TbCuH3SO7 (Pnma, Z = 4, 223 K, diffraction) | lab-measured | volume of the unit cell 553 Å³
SrV2CuO7 (Pnma, Z = 4, diffraction) | lab-measured | volume of the unit cell 587 Å³
N2 (α-N, Pa-3, Z = 4, stable below 20 K) | lab-measured | volume of the unit cell 181 Å³
Tb2O3 (D5_3 (bixbyite type), Ia-3, 80 atoms per cell) | lab-measured | volume of the unit cell 1220 Å³
Tb2Ge2O7 (Er2Ge2O7 type, P41212, 44 atoms per cell, X-ray powder diffraction) | lab-measured | volume of the unit cell 586 Å³
MgCNi3 (cubic antiperovskite, Pm-3m, Z = 1) | lab-measured | volume of the unit cell 55 Å³
Ca2CuCl2O2 (I4/mmm, Z = 2, diffraction) | lab-measured | volume of the unit cell 224 Å³
Fe5Si3 (hexagonal P6_3/mcm, P63/mcm, 16 atoms per cell, powder, 298 K, synchrotron x-ray diffraction) | lab-measured | volume of the unit cell 187 Å³
MgHg2 (C11b, I4/mmm, Z = 2) | lab-measured | volume of the unit cell 129 Å³
RbTmS2 (R-3m, hexagonal axes, Z = 3, 293 K, diffraction) | lab-measured | volume of the unit cell 320 Å³
Ni2HfAl (Cu2MnAl type, Fm-3m, 16 atoms per cell) | lab-measured | volume of the unit cell 225 Å³
Al2Se3 (Cc, Z = 4, diffraction) | lab-measured | volume of the unit cell 493 Å³
GdCd3 (P63/mmc, 8 atoms per cell, powder X-ray diffraction) | lab-measured | volume of the unit cell 187 Å³
ThV2O7 (Pna21, 80 atoms per cell, 293 K, diffraction) | lab-measured | volume of the unit cell 1140 Å³
Al2Cu (θ, I4/mcm, Z = 4) | lab-measured | volume of the unit cell 179 Å³
LiCaBi (Pnma, Z = 4) | lab-measured | volume of the unit cell 307 Å³
SrCaSi (Pnma, Z = 4, single crystal, single-crystal X-ray diffraction) | lab-measured | volume of the unit cell 368 Å³
V3O5 (C2/c, 32 atoms per cell, diffraction) | lab-measured | volume of the unit cell 325 Å³
YBi (NaCl type, Fm-3m, Z = 4) | lab-measured | volume of the unit cell 245 Å³
PdF3 (P321, Z = 3, diffraction) | lab-measured | volume of the unit cell 156 Å³
Al2SiO5 (Pnnm, Z = 4, 295 K, diffraction) | lab-measured | volume of the unit cell 343 Å³
V3Se4 (C2/m, 14 atoms per cell, diffraction) | lab-measured | volume of the unit cell 255 Å³
Ca2CdSb2 (Pnma, 20 atoms per cell, 120 K, diffraction) | lab-measured | volume of the unit cell 585 Å³
Pu2C3 (cubic, I-43d, Z = 8, 1773 K, X-ray diffraction) | lab-measured | volume of the unit cell 580 Å³